* HfSH$_2$ (R3m, no. 160): r²SCAN frequency of the lowest Γ-point optical mode (negative values denote imaginary frequencies) 250.6 cm-1, mean linear expansion coefficient α at 300 K 6.580 ×10⁻⁶ K⁻¹, CTE perpendicular to c at 300 K 6.641 ×10⁻⁶ K⁻¹, linear thermal expansion coefficient parallel to the c axis at 300 K 6.456 ×10⁻⁶ K⁻¹, Grüneisen γ(300 K) 1.269, isobaric heat capacity at 300 K 53.80 J/(mol K)
* Ti2I5Br (Amm2), +1% biaxial strain in the (001) plane: PBEsol+DMFT Sommerfeld parameter γ 49.368 mJ/(mol K²)
* Ca-Ni-Sn compound Ca$_3$Ni$_7$Sn$_2$ (R$\bar{3}$m, no. 166): r²SCAN convex hull distance ΔE$_{hull}$ 154 meV/atom, atomisation energy per atom 3.94 eV/atom, DOS at E$_F$ 0.51 per eV per atom, bare electronic specific heat coefficient γ 14.4 mJ/(mol K²), ρ 6.45 g cm⁻³, formation energy with SOC -0.163 eV/atom
* Co$_2$V$_2$Se$_3$S$_3$ (Pm, no. 6): PBEsol+DMFT Sommerfeld parameter γ 22.71 mJ/(mol K²)
* barium strontium tungsten oxide (BaSrW$_2$O$_8$) (I$\bar{4}$, no. 82): PBEsol average ε$_∞$ 3.610, mean linear expansion coefficient α at 300 K 12.37 ×10⁻⁶ K⁻¹, Grüneisen γ(300 K) 1.178, isobaric heat capacity at 300 K 235.3 J/(mol K), S(298.15 K) 299.8 J/(mol K), n$_{avg}$ (long-wavelength limit, mean over directions) 1.900
* Y3NiSi3 (C2/m): r²SCAN convex hull distance ΔE$_{hull}$ 31 meV/atom, atomisation energy per atom 5.30 eV/atom, DOS at E$_F$ 0.58 per eV per atom, bare electronic specific heat coefficient γ 9.59 mJ/(mol K²), ρ 4.93 g cm⁻³
* La-Cu-In compound La$_5$Cu$_2$In (I4/mcm, no. 140): r²SCAN convex hull distance ΔE$_{hull}$ 33 meV/atom, atomisation energy per atom 3.97 eV/atom, DOS at E$_F$ 1.05 per eV per atom, bare electronic specific heat coefficient γ 19.76 mJ/(mol K²), ρ 6.57 g cm⁻³
* strontium zinc phosphide (SrZn$_2$P$_2$) (P$\bar{3}$m1, no. 164): PET-OMAD-S (machine-learned potential) S(298.15 K) 158.75 J/(mol K)
* rock-salt BaO (Fm-3m): r2SCAN, harmonic r2SCAN first phonon gap ω$_{top}$/ω$_{bottom}$ (no gap = 1) 1, zero-point energy (r2SCAN) 29.5 meV/atom, vib. entropy (298 K, r2SCAN) 72.6 J/(mol K); vs experiment: standard entropy = 70.42 J/(mol K) (298 K)
* WRh3 (P63/mmc): PBEsol+DMFT Sommerfeld parameter γ 7.928 mJ/(mol K²)
* CaCu5-type LaNi$_5$: PBEsol+DMFT at 600 K with a fixed double counting, paramagnetic PM-state E$_{gap}$ (DMFT) 0.0 eV, effective mass enhancement from dynamical mean-field theory 1.73, Sommerfeld coefficient γ per formula unit from DMFT 39.1 mJ/(mol K²), largest single-axis instantaneous local moment from dynamical mean-field theory 1.03 μ_B, largest long-lived local moment along one axis in paramagnetic DMFT 0.19 μ_B; vs experiment: band gap = 0 eV (a metal, no gap), Sommerfeld coefficient = 36.48 mJ/(mol K²) (from data at 1-5 K, heat capacity)
* Zr2InGa2 (P4/mbm): r²SCAN convex hull distance ΔE$_{hull}$ 30 meV/atom, atomisation energy per atom 4.47 eV/atom, DOS at E$_F$ 0.33 per eV per atom, bare electronic specific heat coefficient γ 3.85 mJ/(mol K²), ρ 7.50 g cm⁻³
* Y-Cu-Ga compound Y$_4$Cu$_3$Ga (Pmm2, no. 25): r²SCAN convex hull distance ΔE$_{hull}$ 38 meV/atom, atomisation energy per atom 4.21 eV/atom, DOS at E$_F$ 0.76 per eV per atom, bare electronic specific heat coefficient γ 14.40 mJ/(mol K²), ρ 5.77 g cm⁻³
* hexagonal close-packed Ru, +1.5% uniaxial deformation along [0001]: PBEsol+DMFT Sommerfeld parameter γ 2.254 mJ/(mol K²); vs experiment: unstrained Ru (P63/mmc): Sommerfeld coefficient = 2.95 mJ/(mol K²)
* bulk CoAl: r²SCAN volume change on formation from the elements -15.1 %, Δ$_f$H -104.4 kJ/mol, decomposition energy (compound minus competing phases) -48 kJ/mol
* LaSc4Ga5 (P4/mmm): r²SCAN convex hull distance ΔE$_{hull}$ 78 meV/atom, atomisation energy per atom 4.05 eV/atom, DOS at E$_F$ 0.42 per eV per atom, bare electronic specific heat coefficient γ 9.9 mJ/(mol K²), ρ 5.51 g cm⁻³
* Sc2Rh5ZnGe2 (P4/mbm): r²SCAN convex hull distance ΔE$_{hull}$ 63 meV/atom, atomisation energy per atom 5.24 eV/atom, DOS at E$_F$ 0.19 per eV per atom, bare electronic specific heat coefficient γ 4.4 mJ/(mol K²), ρ 8.77 g cm⁻³
* La2NF2 (P-3m1): r2SCAN+rVV10 convex hull distance ΔE$_{hull}$ 80 meV/atom, atomisation energy per atom 6.07 eV/atom, DOS at E$_F$ 0.35 per eV per atom, bare electronic specific heat coefficient γ 4.10 mJ/(mol K²), ρ 6.48 g cm⁻³
* W-Mo-Rh-Ir compound WMoRhIr (Pmmm, no. 47): r²SCAN convex hull distance ΔE$_{hull}$ 20 meV/atom, atomisation energy per atom 6.79 eV/atom, DOS at E$_F$ 0.43 per eV per atom, bare electronic specific heat coefficient γ 4.04 mJ/(mol K²), ρ 16.25 g cm⁻³, formation energy with SOC -0.244 eV/atom
* Ru3Co2Ni2 (R-3m): PBEsol+DMFT Sommerfeld parameter γ 41.244 mJ/(mol K²)
* non-crystalline Si$_{0.58}$B$_{0.42}$O$_{0.97}$N$_{0.55}$: r2SCAN+rVV10 (remark: a learned potential made the glass) phonon contribution to the entropy at 300 K 1.42 k_B per atom, zero-point energy 118 meV/atom
* VFe4Rh (F-43m): r²SCAN convex hull distance ΔE$_{hull}$ 131 meV/atom, atomisation energy per atom 4.84 eV/atom, DOS at E$_F$ 1.16 per eV per atom, bare electronic specific heat coefficient γ 16.44 mJ/(mol K²), ρ 8.24 g cm⁻³
* non-crystalline La$_2$O$_3$-ZrO$_2$-MgO-HfO$_2$ (25 mol% MgO, 21.4 mol% HfO$_2$ and 19 mol% La$_2$O$_3$, balance ZrO$_2$): r2SCAN+rVV10 (remark: a learned potential made the glass) phonon contribution to the entropy at 300 K 2.54 k_B per atom, zero-point energy 62.3 meV/atom
* CuSn with iron occupying 2 out of 10 copper sites: r²SCAN volume change on formation from the elements -4.73 %, Δ$_f$H -0.0088 eV/atom, decomposition energy (compound minus competing phases) 0.0326 eV/atom
* niobium nickel aluminum nitride (Nb$_3$NiAl$_2$N) (Fd$\bar{3}$m, no. 227): r²SCAN convex hull distance ΔE$_{hull}$ 0.0 meV/atom, atomisation energy per atom 5.96 eV/atom, DOS at E$_F$ 0.48 per eV per atom, bare electronic specific heat coefficient γ 7.98 mJ/(mol K²), ρ 6.99 g cm⁻³
* Ti-Cu compound Ti$_2$Cu$_3$ (I4/mmm, no. 139): PBEsol+DMFT Sommerfeld parameter γ 19.820 mJ/(mol K²)
* Y2NiIr3Ga4 (P-4m2): r²SCAN convex hull distance ΔE$_{hull}$ 28 meV/atom, atomisation energy per atom 5.31 eV/atom, DOS at E$_F$ 0.44 per eV per atom, bare electronic specific heat coefficient γ 10.3 mJ/(mol K²), ρ 10.39 g cm⁻³, formation energy with SOC -0.742 eV/atom
* KMn5Se8 (C2/m): r²SCAN convex hull distance ΔE$_{hull}$ 16 meV/atom, atomisation energy per atom 3.52 eV/atom, DOS at E$_F$ 0.43 per eV per atom, bare electronic specific heat coefficient γ 14.3 mJ/(mol K²), ρ 5.01 g cm⁻³
* Ba-Ca-Ni compound BaCaNi (P2$_1$/m, no. 11), +1% uniaxial deformation along [100]: PBEsol+DMFT Sommerfeld parameter γ 3.948 mJ/(mol K²)
* Ti-Pt-Al compound Ti$_2$PtAl$_3$ (Cmmm, no. 65): r²SCAN convex hull distance ΔE$_{hull}$ 41 meV/atom, atomisation energy per atom 5.02 eV/atom, DOS at E$_F$ 0.34 per eV per atom, bare electronic specific heat coefficient γ 4.80 mJ/(mol K²), ρ 6.69 g cm⁻³, formation energy with SOC -0.716 eV/atom
* La-Ni-Ru compound La$_8$Ni$_2$Ru (C2/m, no. 12): r²SCAN convex hull distance ΔE$_{hull}$ 84 meV/atom, atomisation energy per atom 4.42 eV/atom, DOS at E$_F$ 0.97 per eV per atom, bare electronic specific heat coefficient γ 25.2 mJ/(mol K²), ρ 6.18 g cm⁻³
* amorphous Hf48Sr22La20Ba10 oxide: r2SCAN+rVV10 (remark: a learned potential made the glass) phonon contribution to the entropy at 300 K 2.95 k_B per atom, zero-point energy 56.7 meV/atom